Fe5Si3 (I4/mcm) | r²SCAN | B0: 188 GPa [experiment: Fe5Si3 (P63/mcm): bulk modulus 172 GPa (Synchrotron XRD to 96 GPa)]
VWRhNi (Pmmm) | HSE12 | B0: 284 GPa
TlPbBi2NiNb3O13 (P1) | r²SCAN | B0: 95 GPa
LaCeMn2Al6 (Fm-3m) | GGA-PBEsol | B0: 96 GPa